According to r2SCAN meta-GGA, monoclinic CsSbS<sub>2</sub> (C2/c) has an average volume per atom of 37.2 Å³ per atom. Experimentally, CsSbS2 (P21/c) has a volume of 32.64 Å³/atom (diffraction). According to r2SCAN meta-GGA, orthorhombic MgGeN2 (Pna21) has an average volume per atom of 11.7 Å³ per atom. According to PBEsol+D3, Au2S (Pn-3m) (-1% biaxial strain in the (001) plane) has an average volume per atom of 23.4 Å³ per atom. As measured, unstrained Au2S (Pn-3m) has a volume of 21.09 Å³/atom (diffraction). According to DFT (PBE), rhombohedral CaGeO<sub>3</sub> (R-3c) has an average volume per atom of 14.9 Å³ per atom. Experimentally, CaGeO3 (Pnma) has a volume of 10.32 Å³/atom (diffraction).